V2RuRh3 [P2/m] by r²SCAN -> mean atomic volume 13.5 Å^3/atom
intermetallic HfCr3Pt12 [P4/mmm, No. 123] by r²SCAN -> mean atomic volume 15.2 Å^3/atom
AlB2-type ScB2 by r²SCAN -> mean atomic volume 10.1 Å^3/atom [experiment: volume 10.08 Å³/atom (diffraction)]
intermetallic Mo2FePt9 [P4/mmm, No. 123] by BEEF-vdW -> mean atomic volume 15.6 Å^3/atom
ZrTiN2 (zirconium titanium nitride) [P2/m, No. 10] by r²SCAN -> mean atomic volume 10.9 Å^3/atom
SrNiCuSi [P63mc] by r²SCAN -> mean atomic volume 18.9 Å^3/atom
MgBr2 (magnesium bromide) [P-3m1, No. 164] by optB86b-vdW -> mean atomic volume 26.7 Å^3/atom
Li14Mg4Cd2ZnSi7Te28 [Cm] by r²SCAN -> mean atomic volume 30.5 Å^3/atom